How well do first-principles methods describe NiAs-type NiTe (P63/mmc)?

Cohesive energy: expt.: 660 kJ/mol, or 3.42 eV per atom (heats of formation) | calculated: r²SCAN+rVV10 3.88 eV/atom; r2SCAN meta-GGA 3.61 eV/atom; DFT (PBE) 3.76 eV/atom; the RPA on formation and cohesion (on r²SCAN's orbitals) 3.42 eV/atom
Lattice constant a: expt.: 3.98 Å (NiAs type, X-ray diffraction); 3.96 Å (293 K); 3.965 Å (hexagonal); 3.95 Å (NiAs type, composition may deviate from nominal) | calculated: DFT (PBE) 4.028 Å; DFT (PBEsol) 3.972 Å; r2SCAN meta-GGA 3.99 Å
Entropy at 300 K: expt.: 80.1 J/(mol K) (standard entropy, 298 K); 19.13 cal/(mol K) (standard entropy, NiAs type, 298 K) | calculated: PET-OMAD-S (machine-learned potential) 78.38 J/(K mol NiTe); DFT (PBEsol) 77.3 J/(K mol NiTe)
Heat capacity at 300 K: expt.: 12.5 cal/(mol K) (heat capacity, 298 K); 12.22 cal/(mol K) (heat capacity, 300 K); 52.2 J/(mol K) (heat capacity, 288 to 373 K) | calculated: DFT (PBEsol) 50.36 J/(K mol NiTe); PET-OMAD-S (machine-learned potential) 49.76 J/(K mol NiTe)